Formula & Symmetry & System & experiment & Functional & Mean LTC at room temperature (phonon Boltzmann equation, machine-learned force field) [W/m-K] & Largest eigenvalue of the κ$_l$ tensor at room temperature (MLIP + BTE) [W/m-K] & min. principal κ$_L$ (300 K, BTE, MLIP) [W/m-K] & max/min LTC anisotropy at room temperature (MLIP-BTE) & Average lattice thermal conductivity without isotope scattering at room temperature from the Boltzmann transport equation with a machine-learned interatomic potential [W/m-K] & Average phonon linewidth-to-frequency ratio at room temperature from the Boltzmann transport equation with a machine-learned interatomic potential [%] \\
\hline
aluminum rhodium oxide (AlRhO$_3$) & No. 161 & temperature: 300, grain: 20 & - & Boltzmann equation in PET-MAD, on a structure that the potential relaxed and DFT didn't & 35.46 & 36.38 & 35 & 1.04 & 35.48 & 0.6 \\
Na$_3$TlGeO$_4$ & No. 173 & temperature: 300 & - & Boltzmann equation in PET-MAD, on a structure that the potential relaxed and DFT didn't & 1.85 & 2.27 & 1.64 & 1.38 & 1.87 & 3.8 \\
vanadium ruthenium arsenide (VRuAs) & No. 216 & temperature: 300 & - & Boltzmann equation in PET-OMat, on a structure that the potential relaxed and DFT didn't & 20.46 & 20.46 & 20.46 & 1.00 & 20.91 & 0.4 \\
olivine-type Mg$_2$GeS$_4$ & - & temperature: 300 & - & Boltzmann equation in PET-MAD, on a structure that the potential relaxed and DFT didn't & 4.12 & 5.32 & 3.02 & 1.77 & 4.17 & 1.8 \\
CaZnAsF & No. 166 & temperature: 300 & - & Boltzmann equation in PET-MAD, on a structure that the potential relaxed and DFT didn't & 2.59 & 2.80 & 2.18 & 1.28 & 2.61 & 4.2 \\
yttrium(III) phosphate (YPO$_4$) & No. 141 & temperature: 300 & thermal conductivity 12.02 W/(m K) (polycrystal, 98% dense, 293 K, from thermal diffusivity and specific heat) & Boltzmann equation in PET-MAD, on a structure that the potential relaxed and DFT didn't & 16.47 & 24.20 & 12.6 & 1.92 & 16.50 & 1.0 \\
Li2Nb2TeS3 & P3m1 & temperature: 300 & - & Boltzmann equation in PET-MAD, on a structure that the potential relaxed and DFT didn't & 9.72 & 13.82 & 1.53 & 9.05 & 9.91 & 1.3 \\
rubidium cadmium phosphide (RbCd$_4$P$_3$) & No. 123 & temperature: 300 & - & Boltzmann equation in PET-MAD, on a structure that the potential relaxed and DFT didn't & 1.14 & 1.44 & 0.55 & 2.61 & 1.15 & 6.0 \\
palladium platinum sulfide (PdPt$_3$S$_4$) & No. 65 & temperature: 300 & - & Boltzmann equation in PET-MAD, on a structure that the potential relaxed and DFT didn't & 44.29 & 52.34 & 32.65 & 1.60 & 46.55 & 0.3 \\